r²SCAN+U+rVV10 predicts that monoclinic TiMoBr2Cl4 [C2, No. 5] has a formation energy ΔE_cp relative to the most competing phases of 18 meV per atom.
r²SCAN+rVV10 gives trigonal KBe2F5 [P321, No. 150] a net magnetic moment μ of 0.00 Bohr magnetons per atom.
r²SCAN gives tetragonal V4Zn2O [P4/mmm, No. 123] (without spin polarization) a ΔH_f of -0.52 eV atom⁻¹.
GGA-PBE predicts that rock salt lutetium bismuthide [Fm-3m, No. 225] has a ΔH_f of -0.71 eV atom⁻¹.
r²SCAN predicts that Li7Sr4Pt4Al8 [R-3m] has a mass density of 4.64 g/cm3 and a crystal binding energy relative to isolated atoms of 3.63 eV atom⁻¹.
r²SCAN gives scheelite-type PbWO4 [I41/a] an energy gain upon hole self-trapping of 0.27 eV and a hole polaron level above the VBM of 1.02 eV.
r²SCAN+U gives monoclinic Li4Ni3SnO8 [C2/m, No. 12] a maximum local magnetic moment of 1.68 μ_B, a magnetization of 0.32 T and a min(E_non-FM) − E_FM of 3 meV per magnetic atom.
rev-vdW-DF2 gives sphalerite zinc(II) selenide (ε_[001] = -1.6%, uniaxial) a strain energy of 0.810 meV per atom and a stress along the uniaxial loading direction (positive for tension) of -0.678 GPa.
HSE06@PBE predicts that Na2HgO2 [I4/mmm] (at 5 GPa) has a calculated VBM–CBM gap of 2.87 eV.
GGA-PBEsol gives cubic La4N3 [Pm-3m, No. 221] an ω_log of 18.3 meV, a λ_L (clean limit) of 63 nm, a ξ_0 (clean limit) of 170 nm, a spread of SC gap Δ(k) over the FS of 98 % and an electron–phonon coupling constant times mean square phonon energy of 313 meV².
GGA-PBEsol predicts that BeCdZnTe3 [P3m1] (remark: without LO-TO splitting) has a top zone-centre optical mode of 465 cm^-1.
GGA-PBEsol gives tetragonal Li2SiN2 [I4/mmm, No. 139] (remark: without LO-TO splitting) a top zone-centre optical mode of 1258 cm^-1.
r²SCAN+rVV10 predicts that RbLiCu2Br4 [I222] has a calculated VBM–CBM gap of 2.31 eV.
GGA-PBEsol gives YAlO3 [Imma] (-0.75% uniaxial strain along [001]) an ε(0) of 23.3. When unstrained YAlO3 (Pnma) is measured, the static permittivity is 15.7 (at 10 GHz).
r²SCAN gives tetragonal Mg5InGa [P4/mmm, No. 123] a K_0 of 46 GPa.
PBE+D4 predicts that a sheet of In2TeSe [R3m] (2 layers) has an energy of cleavage of 0.32 J/m2.
PBEsol0 gives trigonal ScInGaN3 [P3m1, No. 156] a calculated VBM–CBM gap of 3.55 eV.
PBEsol+DMFT at 600 K with a fixed double counting gives tetragonal CaCoGe [P4/nmm, No. 129] (double counting: fixed, kelvin: 600) a magnetic-ion contribution to the states at the poorer edge of the DMFT gap (0 if there is no gap or a wide band sets it) of 0.0 %.
r²SCAN gives cubic ZrSb [Fm-3m, No. 225] an atomic volume of 25.0 A^3/atom.
r²SCAN+rVV10 predicts that rhombohedral CeNF [R-3m, No. 166] has a mass density of 6.72 g/cm3 and a crystal binding energy relative to isolated atoms of 6.21 eV atom⁻¹.
r²SCAN gives tetragonal MoGa3 [I4/mmm, No. 139] a ΔH_f of -0.08 eV atom⁻¹.
r²SCAN gives ScPO4·2H2O [P21/c] an atomic volume of 10.4 A^3/atom. As measured, it has a volume of 10.27 Å³/atom (293 K, diffraction).
HSE gives orthorhombic CdBrF [Imma, No. 74] a calculated minimum direct energy gap of 3.78 eV.
r²SCAN gives tetragonal GdIr2Ga2 [P4/nmm, No. 129] (remark: the magnetic order is undecided) a net magnetic moment μ of 0.00 Bohr magnetons per atom.
r²SCAN+rVV10 predicts that LiTaN2 [P63/mmc] has an atomic volume of 10.5 A^3/atom.
HSE predicts that orthorhombic Li2Ca3AgSb3 [Amm2, No. 38] has a calculated VBM–CBM gap of 1.24 eV.
GGA-PBEsol gives tetragonal Li2GdAu4 [I4/mmm, No. 139] a ΔH_f of -0.64 eV atom⁻¹.
r²SCAN+rVV10 gives LuAsO3 [Pnma] a mass density of 7.60 g/cm3, a formation energy ΔE_cp relative to the most competing phases of 70 meV per atom and a crystal binding energy relative to isolated atoms of 5.85 eV atom⁻¹.
r²SCAN+rVV10 predicts that orthorhombic Rb2O2 (rubidium peroxide) [Immm, No. 71] (gap: G0W0, wavelength: 589, thickness: 500) has a calculated Kane energy E_P of the lowest direct interband transition of 0.07 eV.
PET-OMAD-S (machine-learned potential) gives NbMo [P21/m] a Voigt–Reuss–Hill shear modulus of 59.66 GPa, a VRH Young's modulus of 162.9 GPa, a VRH Poisson's ratio of 0.365, a polycrystalline longitudinal elastic wave velocity v_l of 5.407 km s⁻¹, a polycrystalline transverse sound velocity of 2.492 km s⁻¹ and a Debye temperature (elastic) of 329.5 K. In experiments on Nb0.5Mo0.5 (alloy, bcc, Im-3m), the Debye temperature is 380 K (calorimetric).
r²SCAN+U predicts that La2Mn6O9 [R-3] has a maximum local magnetic moment of 4.24 μ_B, a magnetization of 0.00 T and a min(E_non-FM) − E_FM of -35 meV per magnetic atom.
r²SCAN predicts that triclinic Na2CdO2 [P-1, No. 2] has an atomic volume of 14.1 A^3/atom.